First-principles data

Q: What does HISS give for the SrMnF6 (11-20) surface in R-3m (7.1 Å film)?
A: The calculated bandgap energy is 6.5 eV.

Q: What does hybrid DFT (HSE06) give for La5PS4 in I4/mmm?
A: The calculated bandgap energy is 0.0 eV.

Q: What does hybrid DFT (HSE06) give for CaV4S8 in Cm?
A: The calculated bandgap energy is 0.9 eV.

Task: estimate the hybrid DFT (HSE06) result for AuScS2 in R-3m.
Answer: calculated bandgap energy 2.1 eV

Q: What does DSH give for C18H12ClN3O3 in P-1 (at 8 GPa)?
A: The calculated bandgap energy is 3.5 eV.

Task: estimate the r2SCAN+U result for CaCoF4 in I4/mcm.
Answer: calculated bandgap energy 4.2 eV

Task: estimate the hybrid DFT (HSE06) result for Li5SbO5 in C2/m.
Answer: calculated bandgap energy 5.1 eV

Task: estimate the DFT-PBEsol result for ordered V3Te0.5Se0.5 in P3 (at 6 GPa).
Answer: calculated bandgap energy 0.0 eV

Q: What does DFT (r2SCAN) give for PdAgZn5 in Imma?
A: The calculated bandgap energy is 0.0 eV.

Task: estimate the hybrid DFT (HSE06) result for GeZnSi2O6 in P3m1.
Answer: calculated bandgap energy 0.9 eV

Task: estimate the DD-RSH-CAM result for InGa4PAs4 in R3m (+1.5% biaxial strain in the (0001) plane, other dimensions held).
Answer: calculated bandgap energy 0.7 eV

Q: What does DFT (r2SCAN) give for Ca9Sn3O in P4/mmm?
A: The calculated bandgap energy is 0.1 eV.

Task: estimate the hybrid DFT (HSE06) result for Cu3NbSeS3 in R3m.
Answer: calculated bandgap energy 2.5 eV

Task: estimate the DFT-PBEsol result for wurtzite indium phosphide in P63mc (+1.5% uniaxial strain along [1-100], other dimensions held).
Answer: calculated bandgap energy 0.5 eV
Experimentally, InP (P63mc) has a band gap of 1.42 eV (nanostructure, 300 K, photoluminescence).

Q: What does hybrid DFT (HSE06) give for NaLaMgH6 in P3?
A: The calculated bandgap energy is 4.1 eV.

Task: estimate the hybrid DFT (HSE06) result for C32H30S2 in P-1.
Answer: calculated bandgap energy 2.8 eV

Task: estimate the hybrid DFT (HSE06) result for AgPtF5 in C2/c.
Answer: calculated bandgap energy 1.3 eV

Task: estimate the hybrid DFT (HSE06) result for ErYO2Br2 in P4mm (remark: 4f levels left out).
Answer: calculated bandgap energy 5.6 eV

Q: What does GW (G0W0 from PBEsol) give for C11b Cr2Al in I4/mmm (at 4 GPa)?
A: The calculated bandgap energy is 0.0 eV.

Task: estimate the mTASK result for LaYCo in Immm (+1.6% uniaxial strain along [100]).
Answer: calculated bandgap energy 0.0 eV

Task: estimate the hybrid DFT (HSE06) result for Li8Ca5MgSi4N12 in P2/m.
Answer: calculated bandgap energy 4.1 eV

Task: estimate the PBEsol+DMFT result for NiZn2 in P-3m1.
Answer: calculated bandgap energy 0.0 eV

Task: estimate the hybrid DFT (HSE06) result for Zn2SSe in I-42d (-1% biaxial strain in the (110) plane).
Answer: calculated bandgap energy 2.8 eV

Task: estimate the hybrid DFT (HSE06) result for CuNb13O33 in C2/m.
Answer: calculated bandgap energy 2.0 eV